## hexagonal Lu2Ni2I [P63/mmc]
a learned potential, on a structure that the potential relaxed and DFT didn't results
MLIP-relaxed volume (no DFT relaxation): 22.08 Å³ per atom
MLIP formation energy (MLIP-relaxed structure, no DFT relaxation): -0.688 eV atom⁻¹
MLP-predicted formation energy with respect to competing phases for a structure relaxed by the MLP only, without DFT: 100 meV per atom

## NaBe2VO5 [R3m]
a learned potential, on a structure that the potential relaxed and DFT didn't results
MLIP-relaxed volume (no DFT relaxation): 9.13 Å³ per atom
MLIP formation energy (MLIP-relaxed structure, no DFT relaxation): -2.590 eV atom⁻¹
MLP-predicted formation energy with respect to competing phases for a structure relaxed by the MLP only, without DFT: 145 meV per atom

## tetragonal NbIr3 [I4/mmm]
a learned potential, on a structure that the potential relaxed and DFT didn't results
MLIP-relaxed volume (no DFT relaxation): 14.70 Å³ per atom
MLIP formation energy (MLIP-relaxed structure, no DFT relaxation): -0.507 eV atom⁻¹
MLP-predicted formation energy with respect to competing phases for a structure relaxed by the MLP only, without DFT: 144 meV per atom
experimental value: NbIr3 (Pm-3m): volume = 14.75 Å³/atom (diffraction)

## tetragonal CaBeAl2B [I4mm]
a learned potential, on a structure that the potential relaxed and DFT didn't results
MLIP-relaxed volume (no DFT relaxation): 14.63 Å³ per atom
MLIP formation energy (MLIP-relaxed structure, no DFT relaxation): -0.145 eV atom⁻¹
MLP-predicted formation energy with respect to competing phases for a structure relaxed by the MLP only, without DFT: 120 meV per atom

## hexagonal Zr3Nb2BeSi3 [P63/mcm]
a learned potential, on a structure that the potential relaxed and DFT didn't results
MLIP-relaxed volume (no DFT relaxation): 16.36 Å³ per atom
MLIP formation energy (MLIP-relaxed structure, no DFT relaxation): -0.714 eV atom⁻¹
MLP-predicted formation energy with respect to competing phases for a structure relaxed by the MLP only, without DFT: 69 meV per atom

## Ca3CTe [Pm-3m]
a learned potential, on a structure that the potential relaxed and DFT didn't results
MLIP-relaxed volume (no DFT relaxation): 25.01 Å³ per atom
MLIP formation energy (MLIP-relaxed structure, no DFT relaxation): -0.664 eV atom⁻¹
MLP-predicted formation energy with respect to competing phases for a structure relaxed by the MLP only, without DFT: 175 meV per atom

## monoclinic Li7PO2 [Cm]
a learned potential, on a structure that the potential relaxed and DFT didn't results
MLIP-relaxed volume (no DFT relaxation): 11.22 Å³ per atom
MLIP formation energy (MLIP-relaxed structure, no DFT relaxation): -1.508 eV atom⁻¹
MLP-predicted formation energy with respect to competing phases for a structure relaxed by the MLP only, without DFT: 71 meV per atom

## rhombohedral CuNiO2 [R-3m]
a learned potential, on a structure that the potential relaxed and DFT didn't results
MLIP-relaxed volume (no DFT relaxation): 10.32 Å³ per atom
MLIP formation energy (MLIP-relaxed structure, no DFT relaxation): -0.913 eV atom⁻¹
MLP-predicted formation energy with respect to competing phases for a structure relaxed by the MLP only, without DFT: 85 meV per atom